DFT results

Calculations on MgNd$_3$PbSb$_3$O$_{14}$ [R$\bar{3}$m] with DFT-HSE06 (remark: 4f levels left out) yield a calculated direct band gap of 4.05 eV.
With DFT-HSE06, we obtain for C$_6$H$_8$F$_5$NS [P$\bar{1}$] a calculated direct band gap of 5.06 eV and a calculated band gap with SOC of 5.02 eV.
Calculations on Be$_2$AsN$_3$ [Cmc2$_1$] with DFT-HSE06 yield a calculated direct band gap of 5.46 eV.
Calculations on RbLaF4 [Pnma] with DFT-HSE06 yield a calculated direct band gap of 9.21 eV and a calculated band gap with SOC of 9.08 eV.
With DFT-HSE06, we obtain for OsNiAc$_2$O$_8$ [P$\bar{1}$] a calculated direct band gap of 1.17 eV and a calculated band gap with SOC of 1.08 eV.
With DFT-HSE06, we obtain for CoLi$_2$NaH$_6$ [P$\bar{3}$m1] a calculated direct band gap of 4.32 eV and a calculated band gap with SOC of 4.15 eV.
Calculations on monazite-type ThSiO$_4$ with DFT-r2SCAN yield a calculated direct band gap of 5.44 eV.
Calculations on fenaksite (FeNaKSi$_4$O$_{10}$) with DFT-HSE06 yield a calculated direct band gap of 3.19 eV.
With DFT-HSE06, we obtain for Li$_4$P$_2$O$_7$ [P$\bar{1}$] a calculated direct band gap of 7.72 eV.
With optB88-vdW, we obtain for dwornikite (NiSO$_4$·H$_2$O) a calculated direct band gap of 1.64 eV.
With DFT-HSE06, we obtain for zinc-blende CuBr a calculated direct band gap of 2.22 eV and a calculated band gap with SOC of 2.16 eV. Experiment gives it a band gap of 3.1 eV (zincblende, low-temperature data where available) and a band gap of 3.08 eV (direct).
Calculations on Ho$_4$Ba$_3$O$_9$ [R32] with DFT-HSE06 (remark: 4f levels left out) yield a calculated direct band gap of 4.74 eV.
Calculations on WSnMgBaO$_6$ [R3m] with DFT-r2SCAN yield a calculated direct band gap of 2.68 eV.
Calculations on C18H48GeSi4 [R3] with DFT-HSE06 yield a calculated direct band gap of 5.85 eV and a calculated band gap with SOC of 5.74 eV.
Calculations on PbMgCdCl6 [P-31c] with DFT-HSE06 yield a calculated direct band gap of 4.91 eV, a calculated band gap with SOC of 4.08 eV and a calculated lowest direct bandgap including spin-orbit interaction of 4.09 eV.
Calculations on AlAs with HSE06+D3 yield a calculated direct band gap of 3.16 eV, a calculated band gap with SOC of 1.93 eV, a calculated density of 3.82 g/cc and an energy above the lowest-energy combination of other phases of -547 meV atom⁻¹. Experiment gives it a smallest direct gap of 2.95 eV (zincblende, 300 K), a band gap of 2.17 eV (300 K) and a density of 3.729 g/cm³ (300 K).
Calculations on B20 RuGe with DFT-HSE06 yield a calculated direct band gap of 0.70 eV, a calculated band gap with SOC of 0.51 eV, a calculated density of 10.26 g/cc and an energy above the lowest-energy combination of other phases of -46 meV atom⁻¹. In the lab, it shows a band gap of 0.15 eV (B20 cubic, ceramic, electrical resistivity).
With DFT-HSE06, we obtain for Ag$_3$IF$_2$ [C2/m] a calculated direct band gap of 2.13 eV, a calculated band gap with SOC of 1.99 eV and a calculated lowest direct bandgap including spin-orbit interaction of 1.99 eV.
With DFT-HSE06, we obtain for Cs2CuNbS4 [Fddd] a calculated direct band gap of 3.37 eV and a calculated band gap with SOC of 2.96 eV.
Calculations on C12H11Br2HgN3O2 [P-1] with r2SCAN+rVV10 yield a calculated direct band gap of 1.99 eV and a calculated band gap with SOC of 1.95 eV.
With DFT-HSE06, we obtain for NbTi$_3$La$_3$Ba$_2$O$_{15}$ [P3c1] a calculated direct band gap of 4.34 eV.
Calculations on orthorhombic ZnSiN2 [Pna21] with DFT-HSE06 yield a calculated direct band gap of 5.17 eV and a calculated band gap with SOC of 4.86 eV.
With DFT-HSE06, we obtain for InMgLiTeO$_6$ [Pna2$_1$] a calculated direct band gap of 3.75 eV.
Calculations on Li2ScO2F [Pmmn] with DFT-HSE06 yield a calculated direct band gap of 6.19 eV.
Calculations on Bi$_3$CuP$_3$O$_{12}$Cl [P2$_1$/m] with DFT-HSE06 yield a calculated direct band gap of 4.66 eV, a calculated band gap with SOC of 4.42 eV, a calculated density of 4.88 g/cc and an energy above the lowest-energy combination of other phases of 36 meV atom⁻¹.
With DFT-HSE06, we obtain for CuSnO$_5$As [C2/c] a calculated direct band gap of 0.96 eV, a calculated band gap with SOC of 0.70 eV and a calculated lowest direct bandgap including spin-orbit interaction of 0.92 eV.
With DFT-HSE06, we obtain for ThP$_4$O$_{12}$ [P$\bar{1}$] a calculated direct band gap of 7.69 eV, a calculated band gap with SOC of 7.69 eV and a calculated lowest direct bandgap including spin-orbit interaction of 7.69 eV.
Calculations on CoCeLi$_2$F$_8$ [Cmmm] with r2SCAN+U yield a calculated direct band gap of 0.60 eV.
Calculations on WCoTeO$_6$ [P2$_1$2$_1$2] with DFT-HSE06 yield a calculated direct band gap of 4.25 eV and a calculated band gap with SOC of 4.03 eV.
With DFT-HSE06, we obtain for C$_2$H$_{10}$Ce$_2$F$_{10}$N$_2$ [C2/c] a calculated direct band gap of 4.24 eV, a calculated band gap with SOC of 4.12 eV and a calculated lowest direct bandgap including spin-orbit interaction of 4.12 eV.
With r2SCAN+rVV10, we obtain for Tl$_2$SHCl [P2$_1$/m] a calculated direct band gap of 2.07 eV and a calculated band gap with SOC of 1.84 eV.
Calculations on ordered Ge$_{0.125}$Si$_{0.875}$ [P$\bar{4}$3m] with DFT-HSE06 yield a calculated direct band gap of 0.96 eV.